Simulation summary

r2SCAN+rVV10 predicts that C14H8Mn2MoN12 in P-1 has a bulk-to-shear modulus ratio of 1.88, a longitudinal speed of sound of 4.31 km s⁻¹, a transverse elastic wave velocity vt of 2.41 km s⁻¹, a vm of 2.68 km s⁻¹, a characteristic Debye temperature Θ of 340 K and a minimum lattice thermal conductivity κ_min of 0.92 W/m-K.

r2SCAN + spin-orbit coupling predicts that hole transport in ordered ZnSe0.875S0.125 in F-43m has a Seebeck coefficient S at T = 600 K and doping concentration 1e+18 cm⁻³ of 608 μV/K, a Seebeck coefficient S at T = 600 K and doping concentration 1e+19 cm⁻³ of 410 μV/K, a Seebeck coefficient S at T = 600 K and doping concentration 1e+20 cm⁻³ of 224 μV/K and a Seebeck coefficient S at T = 600 K and doping concentration 1e+21 cm⁻³ of 91 μV/K.

BLYP predicts that TiWB2 in Pmc21 has a N(E) within ~0.2 eV of EF of 0.198 states/eV per atom.

r2SCAN+U predicts that Fr2CoF6 in Fm-3m has a magnitude of the spin contribution to the cobalt magnetic moment in the presence of SOC of 0.91 Bohr magnetons and a total spin magnetic moment with spin-orbit coupling of 1.00 μB per formula unit.

DD-RSH-CAM gives a S vacancy (V_S) in cadmium monosulfide in P63mc (position 2a, x/a = 0, y/b = 0, z/c = 0.19) an E(+2/0) - E_VBM of 1.70 eV and an E_CBM - E(+2/0) of 1.07 eV.

Slack's formula on r2SCAN's elastic constants predicts that BiGaTeO6 in P312 has a κ_lat at 300 K from Slack's equation of 7.7 W/m-K.

hybrid DFT (HSE06) gives AcNpN2I in P21/m a calculated direct gap Eg^dir of 2.29 eV.

DFT (r2SCAN) gives RhAu3Zn4 in P4/mmm a N(EF) of 0.24 per eV per atom.

r2SCAN+rVV10 predicts that Ag3Sn(100) on Bi2TeO6(110) (remark: this method failed a lab check: work of separation) has a W_sep of 1.19 J m⁻².

As measured, CsFeP2O7 (P21/c) has a volume of 14.09 Å³/atom (293 K, diffraction). r2SCAN+U predicts that cesium iron(III) diphosphate in P21/c has a volume of 14.3 Å^3/atom.

hybrid DFT (HSE06) gives Tl2MnPdBr6 in C2/m a size of the largest magnetic moment inside any manganese atomic sphere of 4.48 Bohr magnetons.

hybrid DFT (HSE06) gives Pd2AuIn4 in C2/m (+3% shear strain between [010] and [001]) a calculated VBM–CBM gap of 0.00 eV.